DFT results

At the GGA-PBEsol level, LiMgPtSn (space group F-43m) shows a lattice parameter along the a axis of 6.415 Å, a ρ_calc of 8.683 g/cm^3 and an average nearest-neighbor distance of 2.778 Å. Experimentally, it has a = 6.368 Å (powder X-ray diffraction).